Computed values

Crystal; Symmetry; System; Theory; Remark; Formation enthalpy [eV atom⁻¹]; experiment
Cu2S; #2; -; r2SCAN; -; -0.18; Cu2S (chalcocite, P21/c): formation enthalpy = -79.5 kJ/mol (298.15 K)
WTa2CN2; #38; -; r2SCAN; -; -0.85; -
PtRb2S2; #71; -; r²SCAN+rVV10; -; -1.10; -
zinc-blende CdS; -; -; PBEsol; -; -0.64; formation enthalpy = -148 kJ/mol (at 298 K, by oxide melt solution calorimetry)
HfRaS3; #194; -; r²SCAN+rVV10; -; -2.10; -
WGeSi; #107; -; PBE; -; -0.10; -
La3B2N4; Immm; -; r2SCAN; -; -1.51; -
LiSr2MnH6; P-3m1; -; r²SCAN+rVV10; -; -0.52; -
LaCaH4F; #160; -; r2SCAN; -; -1.41; -
Al3Na4I13; #215; -; PBE; -; -0.90; -
Mo2SbS2; P21/m; -; r2SCAN; -; -0.61; -
NbTa5C3N3; #38; -; LDA; doubtful: it includes the strain energy of another functional's geometry; -0.87; -
CsUOCl4; P4/m; -; r2SCAN; -; -2.46; -
Sn2SbPCl2; -; atomically thin sheet; PBEsol+D3(BJ); doubtful: it includes the strain energy of another functional's geometry; -0.21; -
CeCs2I6; #225; -; r²SCAN+rVV10; -; -1.58; -
Bi2Cd2LiK; #38; -; r2SCAN; -; -0.37; -
ScCuGe; R3m; no spin; r2SCAN; -; -0.64; -
Ag3KBr4; #221; -; PBEsol; -; -0.67; -
half-Heusler NiTiSi; -; -; r2SCAN; -; -0.82; -
Al2GaAs3; #156; -; PBE; -; -0.44; -
double perovskite WMnBa2O6; -; -; r2SCAN; -; -2.79; -
Zr3Ac2O9; #165; -; r2SCAN; -; -3.70; -
SrOHBr; #12; -; r2SCAN; -; -2.20; -
CsSnH3; R3m; -; r2SCAN; -; -0.12; -